Computed values

Antimony replacing polonium (SbPo) in La2PoH4 in R-3m (1 out of 4) was studied in HSE, where its substitution energy equals 1.65 eV.
Tellurium replacing boron (TeB) in tetragonal dichromium boride (1 out of 8) was studied in r²SCAN+SOC, where its substitution energy equals 6.91 eV.
Within N12, CaO (burnt lime) (ε_biax = +0.8% in the (111) plane) is found to have a lowest optical phonon at the zone centre (negative if imaginary) of 256.8 cm⁻¹, a mean electronic relative permittivity of 3.687, a long-wavelength refractive index (mean over directions) of 1.920 and a birefringence (extraordinary less ordinary index) of -0.006. Measurements on unstrained CaO (Fm-3m) find an electronic permittivity of 3.27. Measurements on unstrained CaO (lime, rock-salt, Fm-3m) find a refractive index of 1.833 (at 656 nm).
a-Si21.5Ta11.3Al2.5O44N20.7 was studied in a learned potential, where its density equals 4.400 g/cm³, its number density equals 71.447 atoms/nm³ and its mean coordination of the cations equals 4.340.
RhAuZn2 in P4/mmm was studied in r²SCAN, where its states at the Fermi level per eV per atom of its element (Rh 4d) equals 0.62, its states at the Fermi level per eV per atom of its element (Au 5d) equals 0.049 and its states at the Fermi level per eV per atom of its element (Zn 3d) equals 0.008.
HfZr2O in Cmmm was studied in MACE-MPA-0 (machine-learned potential) (remark: without LO-TO splitting), where its highest zone-center phonon frequency equals 419 cm-1.
Within SevenNet-l3i5 (machine-learned potential), IrZn2Ge in P63/mmc is found to have a formation energy of -0.24 eV/atom.
Sr3BiP in P21/c was studied in r²SCAN+rVV10, where its energy above hull equals 62 meV/atom, its cohesive energy equals 3.54 eV/atom, its density equals 4.79 g/cm³ and its formation energy with spin-orbit coupling equals -1.150 eV/atom.
Within r²SCAN, clinokurchatovite (CaMgB2O5) is found to have a formation energy of -2.97 eV/atom.
Within r²SCAN + SOC, TaNiAs in Pnma (remark: The undoped crystal's own electrons and holes change the coefficient by 10 μV/K or more up to 10²¹ per cm³ at 300 K, up to 10²¹ at 600 K and up to 10²¹ at 900 K, and the second set's often at heavier doping and lower temperature too. Those values hang on the overlap, and on giving electrons and holes the same relaxation time. r2SCAN can close a real gap. HSE06 gives these bands no gap) is found to have a undoped Seebeck coefficient (c, 300 K) of 59 μV/K, a undoped Seebeck coefficient (c, 600 K) of 47 μV/K and a undoped Seebeck coefficient (c, 900 K) of 31 μV/K.
Within HSE, TeS2O8 in C2/c is found to have a calculated least direct gap of 5.13 eV and a calculated band gap with spin-orbit coupling of 5.04 eV.
Within r²SCAN+rVV10 with HSE06 band edges, holmium replacing protactinium (HoPa) in RbPaS3 in Pm-3m (growth conditions most conducive to defect formation) is found to have a formation energy with Fermi level at valence band top (charge -2) of 2.32 eV.
Within r²SCAN+rVV10, LaCeI4 in P2/m is found to have a net magnetic moment of 0.00 μB/atom.
Mn3Ga2Al in Cmmm was studied in PBEsol+DMFT, where its largest lasting moment of a d shell in the paramagnet equals 2.735 μB and its largest instantaneous moment of a d shell equals 3.092 μB.
Within r²SCAN, Hf4C3As in P6_3/mmc is found to have a band centre from the Fermi level (filled shells, As 4p) of -3.40 eV.
The (10-1) surface of SrTa2O6 in C2/m (ending in O over O and Ta, from the bulk band edges) was studied in HSE, where its surface ionization energy equals 8.11 eV.
YZr2InN in P4/mmm was studied in r²SCAN, where its states at the Fermi level equals 0.72 per eV per atom.
Holes in the valence band of SrYCuSe3 in Cmcm was studied in r²SCAN + SOC, where its highest power factor over relaxation time (300 K) equals 6.1 ×10¹⁰ W/(m K² s), its highest power factor over relaxation time (600 K) equals 18 ×10¹⁰ W/(m K² s) and its highest power factor over relaxation time (900 K) equals 29 ×10¹⁰ W/(m K² s).
Within r²SCAN, Co2OsGe4Te2 in Pc is found to have a volume of 18.3 Å³/atom.
CrFeCo4Al2 in R-3m was studied in GGA-PBEsol, where its largest spin moment on one atom equals 2.681 μB.
Zr2TaNi in P4/mmm was studied in r²SCAN, where its mean Bader charge (Zr) equals 1.10 e, its mean Bader charge (Ta) equals -0.89 e and its mean Bader charge (Ni) equals -1.32 e.
Fr4CoO4 in C2/m was studied in r²SCAN+U+rVV10, where its net magnetic moment equals 0.00 μB/atom.
Within MACE-MPA-0 (machine-learned potential), Ti4PtAg in P4/mmm is found to have a bulk modulus of 140 GPa.
Within r²SCAN+rVV10, FeCuAl in P4/nmm is found to have a largest atomic moment of 2.46 μB, a magnetisation of 0.73 T, a size of the spin polarisation at Fermi level of 28 % and a lead of parallel spins over the best other order of 9 meV per magnetic atom.
Within r²SCAN+rVV10 with HSE06 band edges, Sr on Au's site in K3Au3Sb2 in R-3m (in the growth that favours it most) (remark: further charges may be stable) is found to have a formation energy with Fermi level in mid gap of 1.92 eV.
Within r²SCAN with HSE06 band edges, a vanadium vacancy defect (Va_{V}) in brannerite-type magnesium metavanadate in C2/m is found to have a transition level above valence band (+3/+2) of 0.42 eV, a transition level below conduction band (+3/+2) of 3.74 eV, a transition level above valence band (+2/+1) of 1.22 eV, a transition level below conduction band (+2/+1) of 2.93 eV, a transition level above valence band (+1/0) of 1.50 eV and a transition level below conduction band (+1/0) of 2.66 eV.
Within HSE, Al3S4 in P-43m is found to have a density of states within about 0.2 eV of the Fermi level of 0.284 states/eV per atom.
Within DFT-LDA, Sc6Ga2N in Fm-3m (remark: doubtful: it includes the strain energy of another functional's geometry) is found to have a formation energy of -0.91 eV/atom.
BaBe2(BO3)2 in Fddd (calculated at 600 K) was studied in r²SCAN, where its frequency below which heat is carried in 100 nm grains (50%) equals 116 cm-1 and its frequency below which heat is carried in 100 nm grains (90%) equals 644 cm-1.
Ba2ZrFeO6 in Fm-3m was studied in r²SCAN, where its volume equals 13.4 Å³/atom.
Within r²SCAN, a SrAl2O(BO3)2(01-12) slab in R-3c (outermost layer a half layer of O, subsurface a half layer of Sr, a half layer of O and B) is found to have an outer atoms move out from slab middle (O) of -0.08 Å.
NiScTeO6 in P4_2nm was studied in HSE, where its calculated band gap equals 1.86 eV.